{"compound": "Pd2Cu2Zn", "space_group": "I4/mmm", "method": "PET-OMat-S (machine-learned potential)", "volume [Å³/atom]": 14}
{"compound": "3C-silicon carbide", "space_group": "F-43m", "method": "r²SCAN", "volume [Å³/atom]": 10, "expt.": "volume 10.35 Å³/atom (diffraction)"}
{"compound": "ordered Mg0.5Zn0.5Te", "space_group": "P-4m2", "system": "2:2 superlattice", "method": "PBEsol", "volume [Å³/atom]": 31}
{"compound": "ZnAlON", "space_group": "Pmn21", "method": "r²SCAN", "volume [Å³/atom]": 11}
{"compound": "ordered Cd0.2Hg0.8S", "space_group": "Imm2", "method": "PBEsol", "volume [Å³/atom]": 25}
{"compound": "TlIn2PuI6", "space_group": "R3", "method": "r²SCAN+U", "volume [Å³/atom]": 48}
{"compound": "ErCo4B", "space_group": "P6/mmm", "method": "r²SCAN", "volume [Å³/atom]": 12}
{"compound": "Cs2USe3", "space_group": "Cmcm", "method": "r²SCAN+rVV10", "volume [Å³/atom]": 40}
{"compound": "CaMg8Tc(CN2)10", "space_group": "P-3m1", "method": "r²SCAN", "volume [Å³/atom]": 11}
{"compound": "Ba4O3", "space_group": "R-3m", "method": "r²SCAN+rVV10", "volume [Å³/atom]": 26}
{"compound": "Mg3PtPd2", "space_group": "P4/mmm", "method": "HISS", "volume [Å³/atom]": 16}
{"compound": "Ba3Pd4Al7", "space_group": "C2/m", "method": "r²SCAN", "volume [Å³/atom]": 23}